DFT results

Within r²SCAN+rVV10, amorphous Hf0.33La0.26Al0.24Y0.17Ox (remark: a learned potential made the glass) is found to have a S_vib at room temperature of 2.49 k_B per atom and an E_ZPE of 66.6 meV per atom.
In experiments on BN (phase not stated), the standard entropy is 14.8 J/(mol K) (298 K). BN (space group F-43m) was studied in r2SCAN, where its lattice vibrational entropy at 50 K equals 0.0 J/(mol K), its lattice vibrational entropy at 100 K equals 0.2 J/(mol K), its lattice vibrational entropy at 200 K equals 2.2 J/(mol K), its lattice vibrational entropy at 298 K equals 6.4 J/(mol K), its lattice vibrational entropy at 600 K equals 24.6 J/(mol K) and its lattice vibrational entropy at 1000 K equals 45.0 J/(mol K).
Within harmonic phonons (r²SCAN, with PBEsol's Born charges), BiMg30O32 (space group P4/mmm) is found to have a high-to-low edge ratio of the lowest-lying vibrational band gap at the r2SCAN level (1 if no gap opens) of 1, a ZPVE (r²SCAN) of 71.8 meV per atom, a vibrational entropy S_vib at 298 K (r2SCAN) of 914 J/(mol K), a CV(298 K) from r2SCAN harmonic phonons of 1172 J/(mol K) and a volumetric heat capacity at 298 K in the harmonic approximation (r2SCAN) of 3.2 MJ/(m³·K).
Within harmonic phonons in HSE06 (with PBEsol+U's Born charges), MnNaO6Si2 clinopyroxene is found to have a S_vib (298 K, HSE06) of 149 J/(mol K), a CV (298 K, harmonic, HSE06) of 166 J/(mol K), a HSE06 ratio of the top to the bottom of the first phonon gap (1 if gapless) of 1.03, a maximum HSE06 phonon frequency at Γ (no NAC) of 1039 cm⁻¹, a largest imaginary phonon frequency (HSE06, given as negative, 0 if none) of 0 cm⁻¹ and a lowest HSE06 optical phonon frequency at Γ (negative if imaginary) of 128 cm⁻¹.
In the lab, unstrained Ni3Al (Cu3Au type, Pm-3m) shows a Sommerfeld coefficient of 10.74 ×10⁻⁴ k_B/K per atom (zero field, fit with spin-fluctuation term, low-temperature heat capacity). Within PBEsol+DMFT, γ′-Ni3Al (space group Pm-3m) (+0.8% biaxial strain in the (001) plane) is found to have a Sommerfeld coefficient of 21.640 mJ/(mol K²).
PtSnSr (space group P21/c) was studied in r2SCAN, where its E above hull equals 0.0 meV per atom, its cohesive energy equals 4.51 eV/atom, its DOS at the Fermi level equals 0.19 per eV per atom, its band-structure Sommerfeld coefficient γ_band equals 1.35 mJ/(mol K²), its mass density equals 8.34 g/cc and its formation enthalpy with spin-orbit coupling equals -0.907 eV/atom.
Within r2SCAN, AlMn2Sc (space group P4mm) is found to have an E above hull of 81 meV per atom, a cohesive energy of 3.74 eV/atom, a DOS at the Fermi level of 0.42 per eV per atom, a band-structure Sommerfeld coefficient γ_band of 3.96 mJ/(mol K²) and a mass density of 4.53 g/cc.
CaF4Fe (space group C2/c) was studied in r²SCAN+U, where its constant-volume heat capacity at 50 K equals 21.6 J/(mol K), its constant-volume heat capacity at 100 K equals 63.6 J/(mol K), its constant-volume heat capacity at 200 K equals 112.2 J/(mol K), its constant-volume heat capacity at 298 K equals 130.2 J/(mol K), its constant-volume heat capacity at 600 K equals 144.6 J/(mol K) and its constant-volume heat capacity at 1000 K equals 147.6 J/(mol K).
AlAuNbZn (space group Pmmm) was studied in r2SCAN, where its E above hull equals 58 meV per atom, its cohesive energy equals 4.05 eV/atom, its DOS at the Fermi level equals 0.47 per eV per atom, its band-structure Sommerfeld coefficient γ_band equals 4.44 mJ/(mol K²), its mass density equals 9.94 g/cc and its formation enthalpy with spin-orbit coupling equals -0.335 eV/atom.
Mo6SrTe8 (space group R-3) was studied in r²SCAN+rVV10, where its E above hull equals 26 meV per atom, its cohesive energy equals 4.36 eV/atom, its DOS at the Fermi level equals 0.44 per eV per atom, its band-structure Sommerfeld coefficient γ_band equals 15.6 mJ/(mol K²), its mass density equals 7.30 g/cc and its formation enthalpy with spin-orbit coupling equals -0.484 eV/atom.
Within r2SCAN, AgBa5Pd2 (space group I4/mcm) is found to have an E above hull of 25 meV per atom, a cohesive energy of 3.04 eV/atom, a DOS at the Fermi level of 0.66 per eV per atom, a band-structure Sommerfeld coefficient γ_band of 12.56 mJ/(mol K²) and a mass density of 5.57 g/cc.
Within r2SCAN, HfPSc2 (space group Cmcm) is found to have an E above hull of 57 meV per atom, a cohesive energy of 5.29 eV/atom, a DOS at the Fermi level of 0.66 per eV per atom, a band-structure Sommerfeld coefficient γ_band of 6.24 mJ/(mol K²), a mass density of 6.31 g/cc and a formation enthalpy with spin-orbit coupling of -0.835 eV/atom.
B2Ir5PSc2 (space group P4/mbm) was studied in r2SCAN, where its E above hull equals 70 meV per atom, its cohesive energy equals 6.76 eV/atom, its DOS at the Fermi level equals 0.21 per eV per atom, its band-structure Sommerfeld coefficient γ_band equals 4.9 mJ/(mol K²), its mass density equals 13.94 g/cc and its formation enthalpy with spin-orbit coupling equals -0.793 eV/atom.
Within r²SCAN+rVV10, Cu3GeTe4 (space group I-42m) is found to have an E above hull of 0.0 meV per atom, a cohesive energy of 3.43 eV/atom, a DOS at the Fermi level of 0.41 per eV per atom, a band-structure Sommerfeld coefficient γ_band of 7.76 mJ/(mol K²), a mass density of 6.23 g/cc and a formation enthalpy with spin-orbit coupling of -0.111 eV/atom.
Within r2SCAN, AlHf2Zr (space group P4/mmm) is found to have an E above hull of 31 meV per atom, a cohesive energy of 5.76 eV/atom, a DOS at the Fermi level of 0.77 per eV per atom, a band-structure Sommerfeld coefficient γ_band of 7.24 mJ/(mol K²), a mass density of 9.65 g/cc and a formation enthalpy with spin-orbit coupling of -0.260 eV/atom.
orthorhombic perovskite NbO3Sr was studied in r²SCAN, harmonic, at constant volume, where its CV(298 K) from r2SCAN harmonic phonons equals 100.5 J/(mol K).
Gd3ScO6 (space group R-3) was studied in r2SCAN, where its constant-volume heat capacity at 50 K equals 32 J/(mol K), its constant-volume heat capacity at 100 K equals 87 J/(mol K), its constant-volume heat capacity at 200 K equals 166 J/(mol K), its constant-volume heat capacity at 298 K equals 203 J/(mol K), its constant-volume heat capacity at 600 K equals 236 J/(mol K) and its constant-volume heat capacity at 1000 K equals 244 J/(mol K).
NbS2Se4Sn2 (space group P3m1) was studied in PBEsol+DMFT, where its Sommerfeld coefficient equals 10.593 mJ/(mol K²).
Within r2SCAN, Rh2Zn13 (space group P-1) is found to have an E above hull of 46 meV per atom, a cohesive energy of 2.20 eV/atom, a DOS at the Fermi level of 0.28 per eV per atom, a band-structure Sommerfeld coefficient γ_band of 9.8 mJ/(mol K²) and a mass density of 8.29 g/cc.
Within harmonic phonons in HSE06 (as a correction to r²SCAN's), La2O4Sr (space group Fd-3m) is found to have a S_vib (298 K, HSE06) of 187.6 J/(mol K), a CV (298 K, harmonic, HSE06) of 152.6 J/(mol K), a HSE06 ratio of the top to the bottom of the first phonon gap (1 if gapless) of 1.16, a maximum HSE06 phonon frequency at Γ (no NAC) of 493 cm⁻¹, a largest imaginary phonon frequency (HSE06, given as negative, 0 if none) of 0 cm⁻¹ and a lowest HSE06 optical phonon frequency at Γ (negative if imaginary) of 62 cm⁻¹.
CaF2-type iron disilicide (FeSi2) (+1% equibiaxial strain in (111)) was studied in PBEsol+DMFT, where its Sommerfeld coefficient equals 9.399 mJ/(mol K²).
Within r²SCAN+rVV10, amorphous Se0.64Sb0.17Te0.1Ge0.09 (remark: a learned potential made the glass) is found to have a S_vib at room temperature of 5.30 k_B per atom and an E_ZPE of 23.5 meV per atom.
Sc3Pt2In3 (space group P-62m) was studied in ab initio molecular dynamics (r²SCAN, at a learned potential's melting point), where its ΔH_fus (AIMD) equals 201.6 kJ/mol, its solid-to-liquid volumetric change at the melting point equals 7.5 %, its mean atomic volume of the crystal at the computed melting point from first-principles molecular dynamics equals 21.59 Å³/atom, its AIMD liquid density at the calculated melting point equals 7.78 g/cc, its average atomic diffusion coefficient in the melt at the calculated melting point (AIMD) equals 1.1 10⁻⁵ cm²/s and its DFT-MD melt DOS(EF) at the computed melting point equals 0.64 per eV and atom.
Measurements on LuCoC2 (Amm2) find a Sommerfeld coefficient of 5.92 mJ/(mol K²) (from 1.7 to 7.7 K, from the heat capacity, on a single crystal). LuCoC2 (space group P4/nmm) was studied in PBEsol+DMFT, where its Sommerfeld coefficient equals 2.136 mJ/(mol K²).